Formula & Space group & Functional & Mean atomic volume [Å^3/atom] & experiment \\
\hline
orthorhombic AlYO3 & Cmcm & r2SCAN & 12.8 & AlYO3 (P63/mmc): volume 12.34 Å³/atom (diffraction) \\